monoclinic Sn₈O₅(PO₄)₂ (C2/m, no. 12) by r²SCAN -> gap slope with pressure 41.1 meV/GPa, calculated gap slope with log volume -1.11 eV, calculated least direct gap slope with log volume 0.08 eV, hydrostatic bulk modulus 26.9 GPa
Ba8Cr3N8 (C2/m) by r²SCAN -> gap slope with pressure -0.6 meV/GPa, calculated gap slope with log volume 0.03 eV, calculated least direct gap slope with log volume 0.69 eV, log moment slope with log volume 0.96, hydrostatic bulk modulus 46.4 GPa
Na4MoO5 (P-1) by r²SCAN -> gap slope with pressure 18.4 meV/GPa, calculated gap slope with log volume -0.99 eV, calculated least direct gap slope with log volume -1.11 eV, hydrostatic bulk modulus 54.0 GPa
triclinic C₁₀H₁₂CdN₄O₄ (P-1, no. 2) by r2SCAN+rVV10 -> gap slope with pressure -50.6 meV/GPa, calculated gap slope with log volume 0.64 eV, calculated least direct gap slope with log volume 0.53 eV, hydrostatic bulk modulus 12.7 GPa
cubic cesium monosilicide (P-43n, no. 218) by r²SCAN -> gap slope with pressure 122 meV/GPa, calculated gap slope with log volume -1.63 eV, calculated least direct gap slope with log volume -1.63 eV, hydrostatic bulk modulus 13.4 GPa
Sr7Sn(BO3)6 (R-3) by r²SCAN -> gap slope with pressure 74.8 meV/GPa, calculated gap slope with log volume -4.98 eV, calculated least direct gap slope with log volume -4.94 eV, hydrostatic bulk modulus 66.5 GPa
Zn3InAlSe6 (R3) by r2SCAN+rVV10 -> gap slope with pressure 53.8 meV/GPa, calculated gap slope with log volume -2.54 eV, calculated least direct gap slope with log volume -2.54 eV, hydrostatic bulk modulus 47.2 GPa
orthorhombic SiAs2 (Pbam) by r2SCAN+rVV10 -> gap slope with pressure -144 meV/GPa, calculated gap slope with log volume 2.91 eV, calculated least direct gap slope with log volume 3.64 eV, hydrostatic bulk modulus 20.2 GPa
DyCo(CN)6·4H2O (Cmcm) by r2SCAN+rVV10 (remark: 4f levels left out) -> gap slope with pressure 57.2 meV/GPa, calculated gap slope with log volume -2.48 eV, calculated least direct gap slope with log volume -2.87 eV, hydrostatic bulk modulus 43.4 GPa
monoclinic Bi₂NiInO₆ (Pc, no. 7) by r2SCAN+U -> gap slope with pressure -15.0 meV/GPa, calculated gap slope with log volume 2.03 eV, calculated least direct gap slope with log volume 1.42 eV, log moment slope with log volume 0.66, hydrostatic bulk modulus 135 GPa
orthorhombic Ba₂Sc₂O₅ (Pbam, no. 55) by r²SCAN -> gap slope with pressure 19.0 meV/GPa, calculated gap slope with log volume -2.06 eV, calculated least direct gap slope with log volume -2.04 eV, hydrostatic bulk modulus 108 GPa
orthorhombic ordered Sn₀.₅Ge₀.₅Te (Pnma, no. 62) by r2SCAN+rVV10 -> gap slope with pressure -257 meV/GPa, calculated gap slope with log volume 4.84 eV, calculated least direct gap slope with log volume 2.24 eV, hydrostatic bulk modulus 18.8 GPa
rhombohedral Na₆OsO₆ (R-3, no. 148) by r²SCAN -> gap slope with pressure -12.4 meV/GPa, calculated gap slope with log volume 0.57 eV, calculated least direct gap slope with log volume 0.59 eV, log moment slope with log volume 0.08, hydrostatic bulk modulus 45.7 GPa
monoclinic Sr₆Bi₃P (P2₁/c, no. 14) by r2SCAN+rVV10 -> gap slope with pressure 47.7 meV/GPa, calculated gap slope with log volume -1.39 eV, calculated least direct gap slope with log volume -1.39 eV, hydrostatic bulk modulus 29.2 GPa
Rb2MnF6 (P63mc) by r2SCAN+U -> gap slope with pressure 3.1 meV/GPa, calculated gap slope with log volume -0.08 eV, calculated least direct gap slope with log volume -0.06 eV, log moment slope with log volume 0.03, hydrostatic bulk modulus 25.6 GPa
monoclinic Ag₂HgSnSeS₃ (Cm, no. 8) by r2SCAN+rVV10 -> gap slope with pressure 47.8 meV/GPa, calculated gap slope with log volume -2.40 eV, calculated least direct gap slope with log volume -2.40 eV, hydrostatic bulk modulus 50.2 GPa
monoclinic Cu₂Mn₃O₈ (C2/m, no. 12) by r2SCAN+U -> gap slope with pressure -3.3 meV/GPa, calculated gap slope with log volume 0.50 eV, calculated least direct gap slope with log volume 0.50 eV, log moment slope with log volume 0.37, hydrostatic bulk modulus 153 GPa
tetragonal Ba₁₁Os₄O₂₄ (I4₁/a, no. 88) by r²SCAN -> gap slope with pressure -1.5 meV/GPa, calculated gap slope with log volume 0.14 eV, calculated least direct gap slope with log volume 0.06 eV, log moment slope with log volume 0.13, hydrostatic bulk modulus 91.9 GPa
triclinic Fe₄Ti₂O₉ (P-1, no. 2) by r2SCAN+U -> gap slope with pressure -10.0 meV/GPa, calculated gap slope with log volume 1.91 eV, calculated least direct gap slope with log volume 1.64 eV, log moment slope with log volume 0.08, hydrostatic bulk modulus 191 GPa
monoclinic NiAu₂AlO₆ (C2/c, no. 15) by r2SCAN+U -> gap slope with pressure 27.3 meV/GPa, calculated gap slope with log volume -4.13 eV, calculated least direct gap slope with log volume -4.17 eV, log moment slope with log volume 1.24, hydrostatic bulk modulus 151 GPa
K3CuH4 (Pmmn) by r²SCAN -> gap slope with pressure 38.3 meV/GPa, calculated gap slope with log volume -0.76 eV, calculated least direct gap slope with log volume -0.92 eV, hydrostatic bulk modulus 19.8 GPa
triclinic C₂H₉CoNO₇P₂ (P-1, no. 2) by r2SCAN+U+rVV10 -> gap slope with pressure -7.4 meV/GPa, calculated gap slope with log volume 0.28 eV, calculated least direct gap slope with log volume 0.29 eV, log moment slope with log volume 0.00, hydrostatic bulk modulus 37.1 GPa
cubic ZnMnCr₄Se₈ (F-43m, no. 216) by r²SCAN -> gap slope with pressure 16.0 meV/GPa, calculated gap slope with log volume -1.23 eV, calculated least direct gap slope with log volume -1.50 eV, log moment slope with log volume 0.36, hydrostatic bulk modulus 76.6 GPa
C17H14N2O (P-1) by r2SCAN+rVV10 -> gap slope with pressure -65.2 meV/GPa, calculated gap slope with log volume 0.76 eV, calculated least direct gap slope with log volume 0.65 eV, hydrostatic bulk modulus 11.6 GPa
Ca3Fe6Sn2O16 (Pm) by r2SCAN+U -> gap slope with pressure -10.4 meV/GPa, calculated gap slope with log volume 1.61 eV, calculated least direct gap slope with log volume 1.61 eV, log moment slope with log volume 0.05, hydrostatic bulk modulus 154 GPa
monoclinic Ca₂NbWO₆ (P2₁/c, no. 14) by r2SCAN+U -> gap slope with pressure -10.4 meV/GPa, calculated gap slope with log volume 1.83 eV, calculated least direct gap slope with log volume 1.23 eV, log moment slope with log volume 0.24, hydrostatic bulk modulus 176 GPa
cubic Mg₄B₆O₁₂S (I-43m, no. 217) by r²SCAN -> gap slope with pressure 46.2 meV/GPa, calculated gap slope with log volume -8.13 eV, calculated least direct gap slope with log volume -8.13 eV, hydrostatic bulk modulus 176 GPa
Ag2CuPSe4 (I-4) by r²SCAN -> gap slope with pressure 40.4 meV/GPa, calculated gap slope with log volume -2.32 eV, calculated least direct gap slope with log volume -2.32 eV, hydrostatic bulk modulus 57.5 GPa
tetragonal thallium gallium telluride (I4/mcm, no. 140) by r2SCAN+rVV10 -> gap slope with pressure -176 meV/GPa, calculated gap slope with log volume 5.04 eV, calculated least direct gap slope with log volume 3.42 eV, hydrostatic bulk modulus 28.6 GPa
monoclinic Sr₂AuP (P2₁/m, no. 11) by r2SCAN+rVV10 -> gap slope with pressure -44.2 meV/GPa, calculated gap slope with log volume 2.13 eV, calculated least direct gap slope with log volume 2.10 eV, hydrostatic bulk modulus 48.2 GPa
InTe (P63/mmc) by r2SCAN+rVV10 -> gap slope with pressure -161 meV/GPa, calculated gap slope with log volume 3.45 eV, calculated least direct gap slope with log volume -0.45 eV, hydrostatic bulk modulus 21.5 GPa; vs expt.: InTe (I4/mcm): bulk modulus = 28.7 GPa (high-pressure diffraction)
α-dibismuth trimolybdenum dodecaoxide by r²SCAN -> gap slope with pressure -99.9 meV/GPa, calculated gap slope with log volume 5.02 eV, calculated least direct gap slope with log volume 4.52 eV, hydrostatic bulk modulus 50.3 GPa